{"formula": "γ-TiCu", "sg": "P4/nmm, #129", "xc": "PET-OMAD-S (machine-learned potential)", "ΔHf [eV atom⁻¹]": -0.2, "experiment": "formation enthalpy = -19.2 kJ/mol (powder, high-temperature calorimetry)"}
{"formula": "orthorhombic CsNbWO₆", "sg": "Imma, #74", "xc": "DFT-HSE06", "ΔHf [eV atom⁻¹]": -2.4}
{"formula": "trigonal AgBiTeI₂", "sg": "P3m1, #156", "xc": "r2SCAN+D4", "ΔHf [eV atom⁻¹]": -0.3}
{"formula": "TlAgTe", "sg": "R-3m", "xc": "r2SCAN+rVV10", "ΔHf [eV atom⁻¹]": -0.2, "experiment": "TlAgTe (Pnma): formation enthalpy = -62.8 kJ/mol (298 K, EMF)"}
{"formula": "tetragonal NaBCl₄", "sg": "I-42m, #121", "xc": "DFT-r2SCAN", "ΔHf [eV atom⁻¹]": -1.4}
{"formula": "triclinic MnReO₄", "sg": "P-1, #2", "xc": "r2SCAN+U", "ΔHf [eV atom⁻¹]": -1.9}
{"formula": "hexagonal LiCu₂Ga", "sg": "P6₃/mmc, #194", "xc": "DFT-r2SCAN", "ΔHf [eV atom⁻¹]": -0.2}
{"formula": "rhombohedral WMoN", "sg": "R3m, #160", "xc": "PET-OMat-S (machine-learned potential)", "ΔHf [eV atom⁻¹]": -0.2}
{"formula": "orthorhombic CeNi₄Ga", "sg": "Cmmm, #65", "xc": "DFT-r2SCAN", "ΔHf [eV atom⁻¹]": -0.4}
{"formula": "orthorhombic LiHf₂N₃", "sg": "Cmcm, #63", "xc": "DFT-HSE06", "ΔHf [eV atom⁻¹]": -1.5}
{"formula": "monoclinic CsAuS₃", "sg": "C2/m, #12", "xc": "r2SCAN+rVV10", "ΔHf [eV atom⁻¹]": -0.5}
{"formula": "tetragonal sodium bifluoride (NaHF₂)", "sg": "I4/mcm, #140", "xc": "DFT-r2SCAN", "ΔHf [eV atom⁻¹]": -2.4, "experiment": "NaHF2 (R-3m): formation enthalpy = -920.5 kJ/mol (298.15 K, evaluated thermochemical table)"}